Within HSE, K$_2$CdN$_{12}$ (C2/m) is found to have a calculated least direct gap of 4.18 eV.
MnMgK$_2$F$_6$ (Fm$\bar{3}$m) was studied in HSE, where its calculated least direct gap equals 5.72 eV.
Within r²SCAN, VTiNaO$_5$ (C2/c) is found to have a calculated least direct gap of 2.70 eV.
Within HSE, CuGdOSe (P4/nmm) is found to have a calculated least direct gap of 2.45 eV.
Within HSE, Np$_2$BaCs$_2$S$_7$ (I4/mmm) is found to have a calculated least direct gap of 1.27 eV.
Within r2SCAN+U+rVV10, CoCd$_2$Br$_6$ (P$\bar{3}$1m) is found to have a calculated least direct gap of 2.75 eV.
Within HSE, CdIn2S4 (Fd-3m) is found to have a calculated least direct gap of 2.43 eV and a calculated band gap with spin-orbit coupling of 2.29 eV. Experimentally, it has a smallest direct gap of 2.62 eV (300 K, absorption) and a band gap of 2.2 eV (single crystal, 0 K, electrical measurements).
MgAg$_2$GeSe$_4$ (I$\bar{4}$) was studied in HSE, where its calculated least direct gap equals 1.56 eV and its calculated band gap with spin-orbit coupling equals 1.50 eV.